r²SCAN+rVV10 run on B₈S₁₆ (P2₁/c, no. 14) finished: volume = 20.8 Å³/atom; vs expt.: volume 21.33 Å³/atom (diffraction)